Simulation summary

magnesium niobium boride MgNbB$_{4}$ [#71]; r2SCAN; volume: 9.3 Å³ per atom
Ba$_{2}$AsCl [#123]; PET-MAD-S 1.6 (machine-learned potential); volume: 35.9 Å³ per atom
lithium bismuth oxide LiBiO$_{2}$ [#72]; r²SCAN+rVV10; volume: 14.0 Å³ per atom; vs lab value: volume = 14.51 Å³/atom (diffraction)
magnesium indium telluride MgIn$_{2}$Te$_{4}$ [#111]; PBEsol; volume: 34.5 Å³ per atom
Ni-Rh-Cu compound NiRh$_{2}$Cu$_{5}$ [#47]; PBEsol; volume: 11.9 Å³ per atom
calcium yttrium copper sulfide CaYCuS$_{3}$ [#62]; r2SCAN; volume: 19.8 Å³ per atom
Cd$_{3}$S$_{2}$Te [#44]; PBEsol; volume: 27.5 Å³ per atom
Fe3GaSi2 [P4/mmm]; PET-OMat-S (machine-learned potential); volume: 11.0 Å³ per atom
titanium indium gallium nitride Ti$_{9}$In$_{2}$GaN$_{3}$ [#164]; PBEsol; volume: 14.0 Å³ per atom
rutile SnO2 [P42/mnm], +0.75% biaxial strain in the (100) plane; rigid-ion Morse (force field); volume: 12.1 Å³ per atom; vs lab value: unstrained SnO2 (P42/mnm): volume = 11.91 Å³/atom (diffraction)
Pt-Pd-Cd-In compound PtPdCdIn [#47]; r2SCAN; volume: 17.4 Å³ per atom
Tm-Al compound TmAl [#57]; r2SCAN; volume: 22.4 Å³ per atom
MnGe(P$_{2}$O$_{7}$)$_{2}$ [#1]; r²SCAN+U; volume: 11.9 Å³ per atom
Au$_{3}$GeBi [#74]; r2SCAN; volume: 21.8 Å³ per atom
Co₂CeAs₂ [I4/mmm, no. 139]; r2SCAN; volume: 16.6 Å³ per atom
Ni-Pd-Bi compound NiPd$_{12}$Bi$_{3}$ [#123]; r2SCAN; volume: 16.5 Å³ per atom